crystal, symmetry, system, experimental value, functional, remark, cell volume per atom [Å³/atom]
Zn6S2TeSe3, P1, +0.75% uniaxial strain along [001], -, MACE-MPA-0 (machine-learned potential), -, 23.5
Ga2Se2S3, "C2/m, monoclinic", -, -, rVV10, -, 23.5
Pb2Hg2SeS3, "P3m1, trigonal", -, -, GGA-PBEsol, -, 26.8
Bi2STe2, "Cm, monoclinic", -, Bi2STe2 (R-3m): volume = 32.48 Å³/atom (diffraction), MACE-MPA-0+D3(BJ) (machine-learned potential), -, 30.3
Y8AuTe4Se3, R-3m, -, -, r²SCAN+rVV10, -, 26.8
Cr3CAs, "Cmcm, orthorhombic", -, -, r2SCAN meta-GGA, -, 12.6
Cs2UBr6, "Fm-3m, cubic", -, -, r²SCAN+U, -, 39.3
CrFe2Ni9, "P4/mmm, tetragonal", -, -, r2SCAN meta-GGA, -, 10.9
FeRh4In3, "P4/mmm, tetragonal", -, -, r2SCAN meta-GGA, -, 15.7
ScGaS3, "Pnma, orthorhombic", -, -, r2SCAN meta-GGA, -, 23.1
Hf2TaSe6, "C2/m, monoclinic", -, -, r²SCAN+rVV10, -, 24.6
WO3(N2O4), "P2_1, monoclinic", -, -, r²SCAN+rVV10, -, 13.1
Ag3Zr2F14, "P-1, triclinic", -, -, r2SCAN meta-GGA, -, 14.9
C12H14Cl4N4O2Pt, P-1, at 1.5 GPa, "C12H14Cl4N4O2Pt (P-1) at ambient pressure: volume = 11.25 Å³/atom (173 K, diffraction)", rVV10, -, 10.3
NaAgAl2S4, I-4, -1% biaxial strain in the (001) plane, -, r²SCAN+D3(BJ), -, 21.5
MgY3O, "Pm-3m, cubic", -, -, LAK, -, 23.4
Ag2Cu4Pt, "Imm2, orthorhombic", under uniaxial strain of +3.6% in the [100] direction, -, EAM (force field), doubtful: it relaxed to a cell whose proportions differ from the given one's by over 8%, 14.0
YbFe4Cm3O12, "Pm, monoclinic", -, -, r²SCAN+U, -, 11.7
LaV2O6, "C2/m, monoclinic", -, -, vdW-DF2, -, 16.2
Ta2GaGe, R3m, -, -, HSE06 hybrid DFT, -, 16.8
KRbSn2O3, "R-3m, rhombohedral", -, -, r2SCAN meta-GGA, -, 22.3
In3Ga2P2Sb3, C2, -1.6% biaxial strain in the (010) plane, -, HISS, -, 27.5
Ca2NdNbO6, "P2_1/c, monoclinic", -, -, r2SCAN meta-GGA, -, 13.7
Ti2Nb2WRu3, "P4/mmm, tetragonal", -, -, GGA-PBEsol, -, 15.2
Ta3Fe20B6, "Fm-3m, cubic", -, -, r2SCAN meta-GGA, -, 10.7
zinc-blende CdTe, "F-43m, cubic", -, volume = 34.01 Å³/atom (diffraction), AFQMC, -, 34.3
SrIr2O6, "C2/m, monoclinic", -, -, r2SCAN meta-GGA, -, 14.1
Mn2Fe3Al3, Immm, -, -, r2SCAN meta-GGA, -, 13.1
NbCoAg, "P6_3/mmc, hexagonal", -, -, MACE-MPA-0 (machine-learned potential), -, 15.3
Ga7AlAs2Sb6, "R3m, rhombohedral", -, -, PET-MAD-S 1.6 (machine-learned potential), -, 27.4
CdCuOS, "P4/nmm, tetragonal", +0.75% biaxial strain parallel to (100), -, r2SCAN meta-GGA, -, 16.4
Cs2LiPdF6, C2/m, -, -, r2SCAN meta-GGA, -, 17.5